Compound	Space group	System	Method	Atomic volume [Å³ per atom]	experiment
orthorhombic Ta2O5 (tantala)	Pbam	-	r2SCAN	17.3	Ta2O5 (Pmmm): volume = 12.73 Å³/atom (diffraction)
Ba4SrFeOs2O12	P4	-	r2SCAN+U	14.4	-
monoclinic AuGeAs2	C2/m	+1% biaxial strain in the (100) plane	HSE06	20.5	-
monoclinic AlZn3Mg	P21/m	-	r2SCAN	16.3	-
monoclinic AgKRbF6	Cm	-	r2SCAN	15.7	-
cubic CrMo2V	F-43m	-	r2SCAN	14.2	-
rock-salt ScS	Fm-3m	-	r2SCAN+rVV10	17.5	volume = 17.23 Å³/atom (diffraction)
monoclinic InMg	C2/m	-	r2SCAN	23.2	InMg (P4/mmm): volume = 23.03 Å³/atom (diffraction)
rhombohedral TaLaBa2O6	R-3	-2.4% biaxial strain in the (10-10) plane	PBEsol	15.5	-
orthorhombic CrSrTlF6	Imma	-	r2SCAN+U	16.4	-
trigonal PdCuAsO6	P-31c	-	r2SCAN	9.9	-
orthorhombic W3Nb	Immm	-	r2SCAN	16.3	-
Zr5ZnSb9	P4/n	-	r2SCAN	23.5	-
tetragonal Sm3Si6N11	P4bm	-	r2SCAN	12.2	-
YNiCuAl	R3m	-	r2SCAN	17.2	-
cubic InN (indium nitride)	F-43m	-	GFN1-xTB (tight binding)	17.4	InN (P63mc): volume = 15.39 Å³/atom (diffraction)
monoclinic IrCoZr2Sb2	Pm	-	r2SCAN	19.9	-
orthorhombic Cu2SrO3	Cmmm	at 15 GPa	vdW-DF-C09	11.5	-
CsAuI2	C2/m	-	r2SCAN+rVV10	41.7	-
tetragonal Ba3TeO6 (barium orthotellurate)	I4/m	-	r2SCAN	16.8	-
monoclinic Sn5Cu6	-	-	r2SCAN	17.7	volume = 17.78 Å³/atom (diffraction)
ZnPo	F-43m	-	r2SCAN+rVV10	31.1	volume = 31.39 Å³/atom (diffraction)
rhombohedral CuNi2Ba	R3m	-	r2SCAN	19.9	-
orthorhombic Y4Sb3Bi	Cmmm	-	PET-OMat-S (machine-learned potential)	30.4	-